Calculated properties

| Formula | Space group | System | Functional | Volume [Å³ per atom] | experimental value |
|---|---|---|---|---|---|
| triclinic Cu2Hg(CN)4 | P1 | - | r2SCAN+rVV10 | 17 | - |
| cubic NbP | Fm-3m | - | r2SCAN+rVV10 | 16 | - |
| Na2PtH4 | I4/mmm | +2% biaxial strain in the (001) plane | r2SCAN meta-GGA | 13 | unstrained Na2PtH4 (I4/mmm): volume = 13.49 Å³/atom (diffraction) |
| cubic Na2Te | Fm-3m | at 3 gigapascals | DFT-LDA | 27 | Na2Te (Fm-3m) at ambient pressure: volume = 32.42 Å³/atom (diffraction) |
| hexagonal NaBeAs | P6_3/mmc | - | r2SCAN+rVV10 | 18 | volume = 18.85 Å³/atom (diffraction) |
| trigonal Ca2H2O | P-3m1 | - | r2SCAN meta-GGA | 13 | - |
| monoclinic LuNiIrB | C2 | - | DFT (PBE) | 14 | - |
| rock salt PbSe | Fm-3m | under biaxial strain of -2.4% in the (001) plane | DFT (PBEsol) | 27 | unstrained PbSe (Fm-3m): volume = 28.45 Å³/atom (120 K, diffraction) |
| AuAg | P4/mmm | - | EAM (force field) | 17 | - |
| LaNbS4 | C2/c | - | r2SCAN meta-GGA | 24 | - |
| trigonal K3NaCr2O8 | P-3m1 | - | r2SCAN meta-GGA | 16 | volume = 15.96 Å³/atom (diffraction) |
| tetragonal BaCu8P4 | I4/m | - | DFT (PBE) | 16 | volume = 15.49 Å³/atom (diffraction) |
| trigonal KZn2ScS4 | P-3m1 | - | r2SCAN meta-GGA | 21 | - |
| cubic Ir2ZnGe | Fm-3m | - | r2SCAN meta-GGA | 14 | - |
| rhombohedral MgNiTi2O6 | R3 | - | DFT (PBEsol) | 10 | - |
| rock salt SnAs | Fm-3m | at 1.5 gigapascals | DFT (PBEsol) | 23 | - |
| zinc blende BP | F-43m | under biaxial strain of -3% in the (001) plane | DFT (PBEsol) | 11 | unstrained BP (F-43m): volume = 11.77 Å³/atom (diffraction) |
| monoclinic NaInS2 | C2/m | - | DFT (PBEsol) | 21 | NaInS2 (R-3m): volume = 20.76 Å³/atom (diffraction) |
| 3R-CuAlO2 | - | under biaxial strain of -1% in the (0001) plane | PET-OMat-S (machine-learned potential) | 10 | unstrained CuAlO2 (R-3m): volume = 10.04 Å³/atom (diffraction) |
| hexagonal RuBe2 | P-62m | - | r2SCAN meta-GGA | 10 | - |
| trigonal GaAl2NP2 | P3m1 | - | r2SCAN meta-GGA | 17 | - |
| wurtzite MgSe | - | - | PET-MAD-S 1.6 (machine-learned potential) | 26 | - |
| monoclinic Na2B2O3(OH)2 | C2 | - | r2SCAN meta-GGA | 10 | - |
| orthorhombic Cs2InBiH2 | Imm2 | - | r2SCAN+rVV10 | 31 | - |
| LiBi | P4/mmm | - | r2SCAN meta-GGA | 24 | - |
| tetragonal NbRhCo2 | P4/mmm | - | MACE-MPA-0 (machine-learned potential) | 13 | - |
| sphalerite-type CdSe | - | under biaxial strain of +1% in the (001) plane | RPBE | 31 | unstrained CdSe (P63mc): volume = 28.05 Å³/atom (diffraction) |
| TaMoC2 | P-3m1 | - | DFT (PBE) | 11 | - |
| Cd3AsBr3 | Pm | - | r2SCAN+rVV10 | 31 | - |
| CsKMnGa4O9 | Cm | - | r2SCAN+U | 13 | - |
| K2MoO4 | Fd-3m | - | PET-OMAD-S (machine-learned potential) | 17 | K2MoO4 (C2/m): volume = 18.21 Å³/atom (diffraction) |
| rhombohedral ZnCr2TcO6 | R3 | - | r2SCAN+U | 10 | - |